When Ca2MnAl2Si3O13H in No. 11 is calculated with r2SCAN+U, the calculated least direct gap is 2.01 eV. We ran HSE on tetragonal sodium thioantimonate in No. 114 and found that its calculated least direct gap is 3.12 eV, its calculated band gap with spin-orbit coupling is 3.11 eV and its calculated least direct gap with spin-orbit coupling is 3.11 eV. We ran HSE on VCsN2 in No. 227 and found that its calculated least direct gap is 1.28 eV and its calculated band gap with spin-orbit coupling is 1.25 eV. When Ga2P3O9F3 in No. 176 is calculated with HSE, the calculated least direct gap is 7.22 eV and the calculated band gap with spin-orbit coupling is 7.16 eV. We ran HSE on BaTa2O6 (barium metatantalate) in No. 123 and found that its calculated least direct gap is 4.01 eV. Experiment gives BaTa2O6 (tetragonal, P4/mbm) a band gap of 3.8 eV. When IrS2 (iridium disulfide) in No. 62 (at the r²SCAN equilibrium geometry) is calculated with TASK, the calculated least direct gap is 0.86 eV. As measured, it has an optical gap of 0.9 eV (298 K). We ran HSE on orthorhombic strontium uranate and found that its calculated least direct gap is 4.04 eV, its calculated band gap with spin-orbit coupling is 3.47 eV and its calculated least direct gap with spin-orbit coupling is 3.47 eV. We ran r2SCAN+rVV10 on SrRb6Br8 in No. 148 and found that its calculated least direct gap is 4.69 eV. We ran HSE on SnThLi2Br8 in No. 2 and found that its calculated least direct gap is 3.82 eV, its calculated band gap with spin-orbit coupling is 3.67 eV and its calculated least direct gap with spin-orbit coupling is 3.73 eV. We ran r²SCAN on KBC4N4 in I41/a and found that its calculated least direct gap is 6.72 eV. When K2CN4O5 in No. 14 is calculated with r²SCAN, the calculated least direct gap is 3.19 eV. We ran HSEsol on TiLaSrN3 in No. 15 and found that its calculated least direct gap is 2.90 eV, its density is 5.44 g/cm³ and its energy above competing phases is -10 meV/atom. When BaSrSi4O4N4 in P1 is calculated with r²SCAN, the calculated least direct gap is 4.91 eV. When K2CuF4 (potassium tetrafluorocuprate(II)) in No. 64 is calculated with r²SCAN, the calculated least direct gap is 1.43 eV. We ran HSE on Cu2CsI3 in No. 63 and found that its calculated least direct gap is 3.24 eV, its calculated band gap with spin-orbit coupling is 3.11 eV and its calculated least direct gap with spin-orbit coupling is 3.11 eV. When chalcopyrite magnesium silicon arsenide is calculated with HSE, the calculated least direct gap is 1.81 eV and the calculated band gap with spin-orbit coupling is 1.76 eV. Measurements on it find a band gap of 1.83 eV. We ran HSE on 3R-tantalum diselenide and found that its calculated least direct gap is 0.56 eV. When parafransoletite (Ca3Be2(HPO4)2(PO4)2·4H2O) is calculated with HSE, the calculated least direct gap is 7.34 eV and the calculated band gap with spin-orbit coupling is 7.31 eV. We ran r2SCAN+rVV10 on C12H8Cl5NO in P-1 and found that its calculated least direct gap is 3.41 eV. We ran r2SCAN+rVV10 on PuNpCs2Se4 in No. 10 and found that its calculated least direct gap is 0.50 eV. We ran HSE on AlKGe3O8 in No. 8 and found that its calculated least direct gap is 5.11 eV and its calculated band gap with spin-orbit coupling is 5.11 eV. We ran HSE on Ca2IClF2 in No. 99 and found that its calculated least direct gap is 5.37 eV, its calculated band gap with spin-orbit coupling is 5.02 eV and its calculated least direct gap with spin-orbit coupling is 5.02 eV. We ran HSE on scheelite-type BiLiF4 and found that its calculated least direct gap is 6.53 eV, its calculated band gap with spin-orbit coupling is 5.41 eV and its calculated least direct gap with spin-orbit coupling is 5.65 eV. We ran r²SCAN on BiScO3 (bismuth scandate) in No. 54 and found that its calculated least direct gap is 2.79 eV and its calculated band gap with spin-orbit coupling is 2.57 eV. When V2SrF6 in No. 162 is calculated with GW (G0W0@r2SCAN), the calculated least direct gap is 4.75 eV, the calculated band gap with spin-orbit coupling is 4.71 eV, the quasiparticle weight at valence top is 0.77 and the quasiparticle weight at conduction bottom is 0.87. When OsCd2O6 in No. 136 is calculated with HSE, the calculated least direct gap is 1.44 eV. When SiC in P-3m1 is calculated with r²SCAN, the calculated least direct gap is 3.09 eV. Measurements on SiC (3C, F-43m) find a smallest direct gap of 6.0 eV (298 K). We ran HSE on PtRb2As2S6 in No. 147 and found that its calculated least direct gap is 2.16 eV, its calculated band gap with spin-orbit coupling is 1.67 eV and its calculated least direct gap with spin-orbit coupling is 2.20 eV. When CrLuF6 in No. 225 is calculated with HSE, the calculated least direct gap is 6.06 eV. When C7H7BrO in No. 4 is calculated with HSE, the calculated least direct gap is 4.89 eV and the calculated band gap with spin-orbit coupling is 4.52 eV. We ran HSE on UKSe3 in No. 62 and found that its calculated least direct gap is 1.62 eV. We ran HSE on WAs6O12 in No. 148 and found that its calculated least direct gap is 3.63 eV and its calculated band gap with spin-orbit coupling is 3.39 eV.